Calculated properties

ZrPd7 (Fm-3m) by DFT-r2SCAN => atomic volume 15.5 Å^3/atom
Cr₂B (I4/mcm, #140) by DFT-r2SCAN => atomic volume 9.2 Å^3/atom; vs measured: volume = 9.67 Å³/atom (diffraction)
YbPdSn2 (Cmcm) by DFT-r2SCAN => atomic volume 22.7 Å^3/atom; vs measured: volume = 22.63 Å³/atom (diffraction)
V₆PtSi (Pm3̄, #200) by DFT-r2SCAN => atomic volume 13.3 Å^3/atom
HgIn4As4Se (R3m) by r²SCANh => atomic volume 28.4 Å^3/atom
LaAsO₄ (I4₁/a, #88) by DFT-HSE06 => atomic volume 13.3 Å^3/atom
Pb₂As₃O₆Br (P2₁/m, #11) by DFT-r2SCAN => atomic volume 19.2 Å^3/atom
CaMg₂Ni₉ (R3̄m, #166) by DFT-r2SCAN => atomic volume 13.1 Å^3/atom
YGaO₃ (R3̄, #148) by DFT-r2SCAN => atomic volume 11.9 Å^3/atom
CuOsO₃ (I4₁22, #98) by r²SCANh => atomic volume 12.6 Å^3/atom
Al₂CTe (P4̄m2, #115) by DFT (LDA) => atomic volume 18.1 Å^3/atom
SnPb₃S₃Se (Cm, #8) by AM05 => atomic volume 25.9 Å^3/atom